First-principles data

[HSEsol] K2NaAlP2 (Ibam): mean atomic volume = 24.6 Å^3/atom
[r²SCAN+rVV10] half-Heusler IrSnTa: electron effective mass for density of states calculations = 0.698 m_0, electron effective mass in the lightest direction = 0.31 m_0, largest principal value of the conduction-band effective mass tensor = 0.315 m_0, vertical energy gap from the conduction band edge to the next band up = 0.84 eV, density of states effective mass of holes mdh = 3.282 m_0, mh* along the lightest direction = 0.758 m_0
[PBEsol+DMFT at 600 K, paramagnetic] CrLi2O3 (C2/m), double counting: following, kelvin: 600: Eg (DMFT, paramagnetic) = 0.0 eV, DMFT mass renormalization = 5.1, Sommerfeld coefficient γ per formula unit from DMFT = 34.0 mJ/(mol K²), max. long-lived local moment mz (DMFT, PM phase) = 1.9 μB, maximum instantaneous local moment along a single axis (DMFT) = 2.31 μB
[HSE06 hybrid DFT] LaN3W (Pna21): calculated direct band gap = 1.46 eV, calculated Eg^SOC = 1.44 eV; vs expt.: LaN3W (R3c): smallest direct gap = 2.2 eV (powder), band gap = 1.2 eV (powder)
[r²SCAN+D4] Cl6I3P (P1): calculated direct band gap = 1.97 eV
[HSE06 hybrid DFT] CdGa2O4 spinel: calculated bandgap = 3.40 eV; vs expt.: band gap = 3.5 eV (powder, diffuse reflectance)
[PW91] RhAl (P63/mmc) (remark: doubtful): Fermi velocity averaged over the Fermi surface = 4.738 10⁵ m/s
[r2SCAN meta-GGA] Mg4Ni3(001) surface (C2/m), 16.0 Å slab: surface energy = 1.20 J/m²